Calculated properties

formula & space group & system & lab value & method & remark & result \\
\hline
monoclinic SrLaMnSbO₆ & No. 7 & (011) surface plane & - & r²SCAN & may be polar & surface energy γ 1.26 J/m² \\
melt-quenched amorphous Te₃₃.₃₃O₆₆.₆₇ & - & Agᵢ & - & HSE & this method failed its lab check; a learned potential made the glass & σ[ε(+2/+1)] over sites, level referenced to the VBM 0.19 eV; σ[ε(+1/0)] over sites, level referenced to the VBM 0.33 eV; σ[ε(0/-1)] over sites, level referenced to the VBM 0.34 eV; σ[ε(+1/-1)] over sites, level referenced to the VBM 0.27 eV \\
hexagonal DyPtSn & No. 189 & - & - & r²SCAN & metallic, and in good metals electrons carry most of the heat & B/G 2.02; longitudinal elastic wave velocity (v_l) 4.05 km/s; v_t 2.21 km/s; average acoustic velocity 2.47 km/s; Θ_D 264 K; amorphous limit of the lattice thermal conductivity 0.61 W m-1 K-1 \\
orthorhombic Ag₄Zn₈In & No. 25 & - & - & r²SCAN & - & ε_2^inter(3 eV) 11; ε_2^inter(5 eV) 2.6 \\
orthorhombic GeAsSe & No. 52 & Hᵢ & - & HSE & - & (+/-) defect level above the top of the valence band 1.74 eV; (+/-) defect level below the bottom of the conduction band 0.57 eV \\
rhombohedral Mg₆Ga₅N & No. 167 & - & - & r²SCAN & - & cell volume per atom 17.9 Å³ per atom \\
tetragonal La₂SeSF₂ & No. 99 & 300 K & - & r²SCAN & - & κ_L,a 3.6 W m-1 K-1; b-axis lattice thermal conductivity 3.6 W m-1 K-1; c-axis phonon thermal conductivity k_ph 3.1 W m-1 K-1 \\
tetragonal HfZr₂Pd₄Sb₄ & No. 121 & 300 K & - & r²SCAN & - & wavenumber below which vibrational modes carry 50% of the heat current 41 cm-1; wavenumber below which vibrational modes carry 90% of the heat current 98 cm-1 \\
trigonal Pd₃AgCu₂ & No. 164 & - & - & r²SCAN & - & cell volume per atom 14.2 Å³ per atom \\
NbP & I41md & - & highest zone-centre phonon = 391 cm⁻¹ (single crystal, Raman at room temperature) & r²SCAN & without LO-TO splitting & highest phonon wavenumber at q = 0 (without LO–TO splitting) 390 cm-1 \\
monoclinic NaBS₂O₈ & No. 13 & V_O, at (x, y, z) = (0.33, 0.34, 0.81), Wyckoff 4g & - & r2SCAN with HSE06 band edges & further charges may be stable & full width at half maximum of the emission band at 300 K for electron capture at charge +2 1.21 eV \\
hexagonal Ta₂Al & No. 189 & - & - & r²SCAN & - & minimum optical phonon frequency ω_min at the Γ point (imaginary modes negative) -79.53 cm-1 \\
monoclinic Sr₂VO₄ & No. 14 & - & - & r2SCAN+U & - & b-axis hole effective mass 16 m_0; m* of holes at 2° from the a-axis 17 m_0 \\
orthorhombic BaGeO(TeO₃)₂ & No. 40 & - & - & r2SCAN+rVV10 & - & heat of formation -1.76 eV/atom \\
cubic Sr₂ScRhO₆ & No. 225 & - & - & r²SCAN & - & Curie temp. 203 K; mean-field ordering temperature 295 K; Θ_CW 295 K; magnon energy bandwidth 136 meV \\
monoclinic SrNi(CN)₄·5H₂O & No. 12 & (112̄) surface plane, SrN₂H₂ termination above C₂N₂H₃O₂ & - & r2SCAN+rVV10 & - & surface energy γ 0.29 J/m² \\